Compound & Space group & Case & lab value & Theory & Remark & Computed band gap E$_{g}$ [eV] \\
\hline
AgAsS & Pnma & (001) surface, 11.8 Å film & - & HISS & - & 0.00 \\
TaZr$_{2}$S$_{6}$ & C2/m & - & - & r2SCAN meta-GGA & - & 0.00 \\
MgCuAgSiTe$_{3}$Se & Pc & - & - & HSE06 hybrid DFT & - & 1.92 \\
AlPtNi$_{2}$ & P4/mmm & - & - & r2SCAN meta-GGA & - & 0.00 \\
Cu2CdHfSe4 & P1 & - & - & GW (G0W0@r2SCAN) & - & 0.58 \\
Sn$_{3}$RuLa & I4mm & - & Sn3RuLa (Pr3Rh4Sn13 type, Pm-3n): band gap = 0 eV (a metal, no gap) & r2SCAN+SOC & - & 0.00 \\
ordered Cs$_{0.25}$Na$_{0.5}$Li$_{0.25}$Cl & Cmcm & - & - & HSE06 hybrid DFT & - & 6.53 \\
Pd$_{2}$PtTe$_{6}$ & R$\bar{3}$ & (11$\bar{2}$0)-oriented surface, 10.5-Å-thick slab & - & HSE06 hybrid DFT & - & 0.00 \\
zinc-blende BP & F-43m & - & band gap = 2.0 eV (zinc blende) & HSEsol & - & 1.87 \\
LaNdAl2O6 & Imm2 & - & - & r2SCAN meta-GGA & 4f levels left out & 4.23 \\
AgBa$_{2}$Te & Cmcm & - & - & HSE06 hybrid DFT & - & 0.00 \\
zirconium pentatelluride & Cmcm & [001] axis strained uniaxially by +0.75% & unstrained ZrTe5 (orthorhombic Cmcm): band gap = 0.01 eV (single crystal, 2 K, magneto-optical transmission) & rev-vdW-DF2 & - & 0.00 \\
laitakarite (Bi$_{4}$Se$_{2}$S) & - & P = 1.5 GPa & - & HSE06+D3(BJ) & - & 0.00 \\
Ni$_{2}$SrSi$_{2}$ & I4/mmm & (101)-oriented surface, 3.7-Å-thick slab & - & HISS & - & 0.00 \\
In$_{3}$Ti$_{3}$Sc & P6$_{3}$/m & (0001)-oriented surface, 11.7-Å-thick slab & - & r2SCAN+SOC & - & 0.00 \\
NpCa$_{2}$F$_{8}$ & I4/mmm & - & - & HSE06 hybrid DFT & - & 4.08 \\